Crystal & Symmetry & System & expt. & Theory & Result \\
\hline
MgRh6Ir & Fm-3m & wavelength: 633, thickness: 10 & - & DFT (PBEsol) & mean absorption of a small sphere in water from 400 to 700 nm 9.2 μm² per μm³; mean absorption of a small sphere in water from 700 to 1350 nm 1.6 μm² per μm³; mean ε2 of the transitions between bands from 800 to 2500 nm 80.7 \\
Ca2ZnN2 & I4/mmm & - & volume = 16.26 Å³/atom (diffraction) & PBEsol+D3 & volume 15.3 Å³ per atom \\
cubic AlP & - & - & - & GFN1-xTB (tight binding) & volume 21.5 Å³ per atom \\
Na2O2 & P-62m & - & density = 2.6 g/cm³ (hexagonal) & r²SCAN+rVV10 & density 2.71 g/cm³; energy above competing phases -83 meV/atom; cohesive energy 3.23 eV/atom \\